HSE06 run on Br6NiSn (space group P-31c) finished: calculated band gap = 2.98 eV
r²SCAN+D4 run on BaFLaS2 (space group P4/nmm), biaxially strained by +0.5% in the (100) plane finished: calculated band gap = 0.82 eV
HSE06+D3 run on C4H12Al2B12Cl12 (space group P21/c), external pressure of 2 GPa finished: calculated band gap = 4.42 eV
r2SCAN run on InLa14Mg (space group P4/mmm) finished: calculated band gap = 0.00 eV
HSE06 run on chalcopyrite silver aluminium selenide finished: calculated band gap = 2.26 eV [measured: band gap 2.55 eV]
r2SCAN run on NiPdTe2 (space group P-1) finished: calculated band gap = 0.00 eV
HISS run on magnesium cyanamide (10-10) (space group R-3m), film thickness 4.7 Å finished: calculated band gap = 1.43 eV
rev-vdW-DF2 run on berndtite (tin disulfide) (space group P-3m1), -0.8% [11-20] uniaxial strain finished: calculated band gap = 1.13 eV [measured: unstrained SnS2 (2H, P-3m1): band gap 2.2 eV (indirect)]
Hartree-Fock run on Zn4S3Te (space group R3m) finished: calculated band gap = 6.85 eV
HSE06 run on AgAu4Ni (space group P4/mmm), +4.5% shear deformation between [100] and [001] finished: calculated band gap = 0.00 eV
PBEsol run on hcp Co (space group P63/mmc), -2% uniaxial strain along [1-100] finished: calculated band gap = 0.00 eV [measured: unstrained Co (P63/mmc): band gap 0 eV (a metal, no gap)]
HSE06 run on CoCu2GaSc4 (space group R-3m), (10-10) in-plane biaxial strain of +2.4%, no out-of-plane cell relaxation finished: calculated band gap = 0.00 eV